Calculated properties

With GW (G₀W₀@PBE), we obtain for rocksalt magnesium monosulfide [Fm-3m] a calculated smallest direct gap of 5.274 eV.
With r2SCAN, we obtain for NbBeB [I4<sub>1</sub>md] a density of 6.20 g/cm³, an energy above competing phases of -77 meV/atom, a cohesive energy of 6.18 eV/atom and a states at Fermi level of 0.06 per eV per atom.
With WC, we obtain for CaPb<sub>3</sub> [Pm-3m] (remark: doubtful) a density of states within about 0.4 eV of the Fermi level of 0.475 states/eV per atom.
With r2SCAN, we obtain for Cu3VTe2Se2 [Cmm2] a volume of 23.7 Å³ per atom.
Calculations on Ag<sub>2</sub>PdBr<sub>6</sub> [R-3] with r2SCAN+rVV10 yield a calculated least direct gap of 0.64 eV.
Experimentally, Sc0.25Al0.75N (wurtzite, P63mc) has a static permittivity of 12.5 (film, along c, impedance spectroscopy). With PW91, we obtain for ordered Sc<sub>0.25</sub>Al<sub>0.75</sub>N [Pm-3m] (under 8 GPa) a static dielectric constant of 32.4.
With r2SCAN+rVV10, we obtain for TlInSe2 [R3m] an energy above competing phases of 17 meV/atom.
With r2SCAN+U, we obtain for vanadium dioxide fluoride (VO<sub>2</sub>F) [Pm] a density of 3.52 g/cm³ and an energy above competing phases of 39 meV/atom.
With r2SCAN, we obtain for Nb2MoCN2 [No. 187] a resistivity from phonons at 300 K (in the basal plane) of 27.28 μΩ cm, an electron-phonon coupling constant λ of 0.276 and an electrons' mean free path at 300 K of 7.234 nm.
Calculations on CaCu<sub>2</sub>Si<sub>2</sub> [I4/mmm] with isotropic Eliashberg theory in PBEsol yield a superconducting temperature by isotropic Eliashberg theory of 0.0 K.
Calculations on LiBaAuSbAs [P4/nmm] with r2SCAN yield a phonon-limited resistivity at 300 K of 43.1 μΩ cm.
Calculations on BaSrB<sub>2</sub>O<sub>5</sub> [P-1] with HSE06 yield a calculated band gap of 5.77 eV.
With MACE-MPA-0 (machine-learned potential), we obtain for RuCo<sub>2</sub>Al [Fm-3m] a volume of 12.5 Å³ per atom.
Calculations on TiMo<sub>3</sub>Te<sub>8</sub> [P-6m2] with rev-vdW-DF2 yield a density of 7.305 g/cm³, a mean distance to the nearest neighbour of 2.743 Å, a lattice constant a of 3.572 Å, a lattice constant c of 27.91 Å and a mean distance from the Ti site to its 6 nearest neighbours of 2.759 Å.
With PET-MAD, we obtain for La3TlN [No. 221] (temperature: 1200) a difference between the largest and the smallest expansion along the cell's axes, from 300 K to 1200 K, in dynamics under a universal potential of 0.0 10⁻⁶/K.
In experiments on AuGa (Pnma), the volume is 17.14 Å³/atom (diffraction). With PBEsol, at 300 K with vibrations, we obtain for AuGa [Pnma] a volume at 300 K with vibrations by PBEsol of 17.66 Å³ per atom.
Calculations on AgTi4S8 [P2/m] with r2SCAN+rVV10 yield a formation energy of -1.40 eV per atom.
Calculations on anhydrous magnesium sulfate (MgSO<sub>4</sub>) [Pnma] with G₀W₀@r2SCAN yield a least direct gap by G0W0 from r2SCAN of 9.79 eV and an excess of the least direct gap over the band gap by G0W0 from r2SCAN of 0.06 eV.
With PBEsol with the coupling to phonons, we obtain for Sc<sub>2</sub>ReOs<sub>3</sub> [P6<sub>3</sub>/mmc] a Sommerfeld coefficient γ of 31.98 mJ/(mol K²).
In experiments on unstrained BAs (F-43m), the thermal conductivity is 1000 W/(m K). In experiments on unstrained BAs (zincblende, F-43m), the thermal conductivity is 1260 W/(m K) (single crystal, 298 K, isotopically pure 10B, highest of many spots, time-domain thermoreflectance). With PBEsol, we obtain for cubic BAs [F-43m] (-1.5% biaxial strain in the (001) plane) a mean lattice thermal conductivity at 300 K of 1208 W/(m K), a lattice thermal conductivity across the c axis at 300 K of 1195 W/(m K), a lattice thermal conductivity along the c axis at 300 K of 1234 W/(m K) and a mean lattice thermal conductivity at 300 K with a single isotope of each element of 1377 W/(m K).
With r2SCAN, we obtain for ThPd<sub>3</sub> [Pm-3m] a density of 12.38 g/cm³, a cohesive energy of 5.47 eV/atom and a states at Fermi level of 0.384 per eV per atom.
Calculations on corundum-type diindium trioxide ((0001) biaxial strain, ε = -0.8%) with PBEsol (remark: doubtful) yield a static dielectric constant of 12.5.
Calculations on NaLa2TaO6 [R3] with r2SCANh yield a volume of 14.0 Å³ per atom.
Calculations on ThCu<sub>2</sub>Sn<sub>2</sub> [P2<sub>1</sub>/m] with r2SCAN yield a formation energy of -0.38 eV per atom.
With r2SCAN+U, we obtain for Na2NiTiO4 [Pmma] a formation energy of -2.29 eV per atom.
With a learned potential, harmonic, on a structure that the potential relaxed and DFT didn't, we obtain for BaPd<sub>2</sub>Sb<sub>2</sub> [I4/mmm] (element: Sb) a lowest optical phonon at Γ (negative if imaginary) by a learned potential of -36 cm⁻¹, a highest phonon at Γ without the LO shift by a learned potential of 176 cm⁻¹, a lowest phonon among the waves that double the cell (negative if imaginary) by a learned potential of -31 cm⁻¹, a most imaginary phonon (negative, or 0 if there is none) by a learned potential of -36 cm⁻¹ and a top of the phonon spectrum by a learned potential of 176 cm⁻¹.
With HSE06, we obtain for copper antimony ditelluride (CuSbTe<sub>2</sub>) [P3m1] an electronic permittivity of 25.38, a lowest optical vibration at Γ of 22 cm⁻¹ and a highest vibration at Γ, with the longitudinal shift of 174 cm⁻¹.
Experimentally, TaN (phase not stated) has a formation enthalpy of -58.2 kcal/mol (298 K). With LAK, we obtain for tantalum(III) nitride (TaN) [P6<sub>3</sub>/mmc] a formation energy of -1.14 eV per atom.
Calculations on LaI<sub>5</sub> [P2<sub>1</sub>/m] with r2SCAN+rVV10 yield a density of 5.28 g/cm³ and a cohesive energy of 3.09 eV/atom.
With PBE, we obtain for SbCuS<sub>2</sub> [P3m1] a lowest optical phonon at the zone centre (negative if imaginary) of 42.25 cm⁻¹.
In the lab, Al (phase not stated) shows a band gap of 0 eV (a metal, no gap). With PBEsol, we obtain for aluminium (Al) [R-3m] a calculated band gap of 0.00 eV.
With PBEsol, we obtain for LiRh<sub>2</sub>Sn [Fm-3m] a logarithmic mean energy of the phonons that couple of 16.1 meV and a product of λ and the phonons' mean square energy of 48 meV².